First-principles data

Crystal & Space group & Case & Theory & Remark & Result & experiment \\
\hline
PdO2F5 & P1 & at 1 GPa & rev-vdW-DF2 & doubtful & n(589 nm) 1.708; absorption index k at 589 nm 1.585 & - \\
Ti2Ni3Al & P4/mmm, no. 123 & - & r2SCAN meta-GGA & - & wavelength of the dip in reflectivity 650 nm; R at the reflectance dip 35 % & - \\
CuCd2GaTe2S2 & C2, no. 5 & - & r²SCAN+D3(BJ) & doubtful: it includes the strain energy of another functional's geometry & ΔE_mix vs. I-42m CuCd2GaTe4 and I-42m CuCd2GaS4 26.76 meV per atom & - \\
AgGaSiSe4 & I-4, no. 82 & N(Se), defect formation energy minimized over growth conditions & r²SCAN+rVV10 with HSE06 band edges & - & formation energy at the VBM for charge state +1 4.07 eV; formation energy at the VBM for charge state 0 3.38 eV; formation energy at the VBM for charge state -1 3.52 eV & - \\
NiAlAsSe & P3m1 & - & r²SCAN+rVV10 & - & volume 18.7 Å³ per atom & - \\
NiAs-type PtBi & P63/mmc & - & r2SCAN meta-GGA & - & room-temperature resistivity 12.0 uOhm cm & - \\
Ge3Si13 & P1, no. 1 & N(Ge), on the 1a site, fractional coordinates 0, 0, 0 & r²SCAN with HSE06 band edges & - & ZPL energy for hole capture by the -1 charge state 0.84 eV; structural relaxation energy after a defect of charge -1 captures a hole 0.22 eV; mean energy of the phonons coupled to hole capture by a centre of charge -1 32 meV; Huang–Rhys factor (lower bound) for hole capture in the -1 charge state 6.6; classical barrier ΔEb for non-radiative hole capture in the -1 charge state 0.45 eV; peak photon energy emitted if hole capture by the -1 charge state is radiative 0.63 eV & - \\
Tl2BiSbSe4 & Imma, no. 74 & - & r²SCAN+rVV10 & - & electric field gradient Vzz at Bi 4.22 ×10²¹ V/m²; asymmetry parameter of the electric field gradient at Bi 0.07; magnitude of e²qQ/h at the Bi site 43.0 MHz; highest nuclear quadrupole resonance frequency of bismuth 7.17 MHz; electric field gradient Vzz at Sb 2.60 ×10²¹ V/m²; asymmetry parameter of the electric field gradient at Sb 0.07 & - \\
Cs3NaOs2O8 & P-3m1 & - & r²SCAN shifted to the HSE06 gap & - & calculated onset energy in excess of the band gap Eg 0.06 eV; photon energy at which the direct absorption coefficient reaches 10 μm⁻¹ 2.70 eV; α at 589 nm (direct transitions only) 0.00 per μm; ideal solar conversion efficiency of a 0.5 micron thick PV cell without phonon-assisted absorption 9.1 % & - \\
MgZr2Ir2 & Immm & - & r2SCAN meta-GGA & - & mean Bader charge on magnesium atoms 1.54 e; mean Bader charge on zirconium atoms 1.58 e; mean Bader charge on iridium atoms -2.35 e & - \\
pyrite-type PdN2 & - & - & r2SCAN meta-GGA & - & unscreened Drude plasma energy 1.63 eV; energy of the lowest-lying plasmon 6.59 eV; localised surface plasmon Q factor (−ε1/ε2) for 633 nm light 0.78; solar absorptance αs (opaque) 31 %; daylight transmittance of a 10 nm film 37 %; mean imaginary dielectric constant ε₂ due to interband transitions at wavelengths of 800 to 2500 nm 70 & - \\
RbAg2Cd2Cl7 & I4/mmm, no. 139 & - & r²SCAN+rVV10 shifted to the HSE06 gap & - & calculated onset energy in excess of the band gap Eg 2.12 eV; photon energy at which the direct absorption coefficient reaches 10 μm⁻¹ 5.10 eV; α at 589 nm (direct transitions only) 0.00 per μm; ideal solar conversion efficiency of a 0.5 micron thick PV cell without phonon-assisted absorption 0.0 % & - \\
Sc3Bi2Te (10-1) & C2/m, no. 12 & terminated by Sc3Bi2Te over Sc3Bi2Te & r²SCAN+rVV10 & - & E_surf 0.59 J/m^2 & - \\
Ti4MoIr3 & I4/mmm & - & PBEsol+SOC & - & Fermi velocity vF (rms) 0.35 ×10⁶ m/s; Allen–Dynes logarithmically averaged phonon energy 15 meV; ħω̄_2 20 meV; λ⟨ω²⟩ 180 meV²; phonon energy at which the cumulative electron-phonon coupling λ(ω) reaches half its total 13 meV; energy of the highest-frequency phonon mode 43 meV & - \\
PrNi5 & P6/mmm & - & r²SCAN+rVV10 & 4f moments left out & magnetization M 0.31 μ_B/atom & - \\
ZrAuGa2 & P4/mmm, no. 123 & - & DFT (PBEsol) & - & formation enthalpy -0.59 eV atom⁻¹ & - \\
Li5PS & P4/mmm, no. 123 & uniaxial [001] strain of +0.8% & r²SCAN+D3(BJ)-ATM & - & E_strained − E_unstrained 0.179 meV per atom; σ (uniaxial, tension positive) 0.519 GPa & - \\
SrGeO3 & P-1, no. 2 & - & r2SCAN meta-GGA & - & bulk elastic modulus 67 GPa & SrGeO3 (Pm-3m): bulk modulus = 203 GPa (powder, synchrotron X-ray diffraction at 22-55 GPa) \\
Cd2ZnTe2Se & Cmc2_1, no. 36 & negative charge carriers (e⁻) & HSE06+SOC & - & highest power factor normalised by the relaxation time at 300 K 1.3 ×10¹⁰ W/(m K² s); highest power factor normalised by the relaxation time at 600 K 3.6 ×10¹⁰ W/(m K² s); highest power factor normalised by the relaxation time at 900 K 6.5 ×10¹⁰ W/(m K² s) & - \\
Hf4Ti2Al3C3 & C2/c, no. 15 & - & r2SCAN meta-GGA & - & Hf-5d N(EF) per eV per Hf atom 0.44; Ti-3d N(EF) per eV per Ti atom 0.61; Al-3p N(EF) per eV per Al atom 0.14; C-2p N(EF) per eV per C atom 0.034 & - \\
BaCaAl & I4mm, no. 107 & - & r2SCAN meta-GGA & - & electric field gradient Vzz at Ca 1.36 ×10²¹ V/m²; magnitude of e²qQ/h at the Ca site 1.34 MHz; highest nuclear quadrupole resonance frequency of calcium 0.287 MHz & - \\
CaHgI2 & R-3m & - & AM05 & - & calculated energy band gap 3.31 eV & - \\
BaAuSb (10-10) & P6_3/mmc, no. 194 & terminated by half a plane of Ba over AuSb & r²SCAN+rVV10 & - & mean tensile surface stress (τ11 + τ22)/2 -0.5 N/m & - \\
Rb2Bi2(SeO3)3F2 & Cm & electrons & HSE06+SOC & - & thermoelectric power (TEP) at 600 K with doping of 1e+18 per cubic centimetre -617 uV/K; thermoelectric power (TEP) at 600 K with doping of 1e+19 per cubic centimetre -420 uV/K; thermoelectric power (TEP) at 600 K with doping of 1e+20 per cubic centimetre -236 uV/K; thermoelectric power (TEP) at 600 K with doping of 1e+21 per cubic centimetre -96 uV/K & - \\
NbP2S6 & P1, no. 1 & - & r²SCAN+rVV10 shifted to the HSE06 gap & - & calculated onset energy in excess of the band gap Eg 0.02 eV; photon energy at which the direct absorption coefficient reaches 10 μm⁻¹ 1.55 eV; α at 589 nm (direct transitions only) 0.14 per μm; ideal solar conversion efficiency of a 0.5 micron thick PV cell without phonon-assisted absorption 27.2 % & - \\
FePd3Ag & Cmcm & - & r2SCAN meta-GGA & - & DOS near EF (about ±0.2 eV) 0.467 states/eV per atom; spin polarization near the Fermi level -49.02 %; max. atomic spin moment ms 3.563 μ_B & - \\
MgHgPb2As4 & I-4, no. 82 & biaxial ε∥ = +0.5%, (001) plane & r2SCAN meta-GGA & - & calculated energy band gap 0.00 eV & - \\
C10H4F2 & P2_1/c, no. 14 & - & r²SCAN+rVV10 & - & 2p orbital population per C atom (occupied states) 2.7; centroid of the occupied C 2p PDOS (E_VBM = 0) -4.67 eV; 1s orbital population per H atom (occupied states) 0.7; centroid of the occupied H 1s PDOS (E_VBM = 0) -7.07 eV; 2p orbital population per F atom (occupied states) 5.3; centroid of the occupied F 2p PDOS (E_VBM = 0) -6.05 eV & - \\
Sr2Zn2Sb2O & P6_3/mmc, no. 194 & negative charge carriers (e⁻) & r²SCAN+SOC & The undoped crystal's own electrons and holes change the coefficient by 10 μV/K or more up to 10¹⁸ per cm³ at 900 K, and the second set's often at heavier doping and lower temperature too. Those values hang on the gap, and on giving electrons and holes the same relaxation time. r2SCAN usually makes a gap too narrow. HSE06 gives these bands a gap of 0.94 eV & thermoelectric power (TEP) at 600 K with doping of 1e+18 per cubic centimetre -570 uV/K; thermoelectric power (TEP) at 600 K with doping of 1e+19 per cubic centimetre -374 uV/K; thermoelectric power (TEP) at 600 K with doping of 1e+20 per cubic centimetre -186 uV/K; thermoelectric power (TEP) at 600 K with doping of 1e+21 per cubic centimetre -53 uV/K & - \\
PbZnCo2F8 & P2/m, no. 10 & - & HSE06 hybrid DFT & - & maximum absolute site-projected moment within Co spheres 2.65 μ_B & - \\
BaCaMgSbAs & Cmc21 & - & r²SCAN+rVV10 & - & splitting of the top two valence bands 0.10 eV & - \\
Mg3Rh2Cu & Cmmm, no. 65 & - & r2SCAN meta-GGA & - & electric field gradient Vzz at Rh -0.67 ×10²¹ V/m²; asymmetry parameter of the electric field gradient at Rh 0.52; electric field gradient Vzz at Cu 4.91 ×10²¹ V/m²; asymmetry parameter of the electric field gradient at Cu 0.08; magnitude of e²qQ/h at the Cu site 26.1 MHz; highest nuclear quadrupole resonance frequency of copper 13.1 MHz & - \\